La4GeC4 in Cc was studied in DFT-PBEsol, where its formation energy from the elements equals -0.33 eV atom⁻¹. Within r2SCAN+rVV10, rhombohedral Ag4BaTe3 in R-3m, no. 166 is found to have a formation energy from the elements of -0.56 eV atom⁻¹. Within r2SCAN+U, orthorhombic CoLaO3 in Pbam, no. 55 is found to have a formation energy from the elements of -2.52 eV atom⁻¹. When CoLaO3 (R-3c) is measured, the formation enthalpy is -1232 kJ/mol (powder, 298.15 K, acid solution calorimetry). L11 CuPt was studied in DFT (r2SCAN) (remark: doubtful: it includes the strain energy of another functional's geometry), where its formation energy from the elements equals -0.18 eV atom⁻¹. Within r2SCAN+U, CsCrF5 in Immm is found to have a formation energy from the elements of -2.85 eV atom⁻¹. Within DFT (r2SCAN), monoclinic PbNa2O3 in C2/m, no. 12 is found to have a formation energy from the elements of -1.49 eV atom⁻¹. Experiment gives PbNa2O3 (phase not stated) a formation enthalpy of -205 kcal/mol (298 K). tetragonal ZrSiSe in P4/nmm, no. 129 was studied in DFT (r2SCAN), where its formation energy from the elements equals -1.20 eV atom⁻¹. Within DFT (LDA), trigonal GeSSe in P3m1, no. 156 is found to have a formation energy from the elements of -0.31 eV atom⁻¹.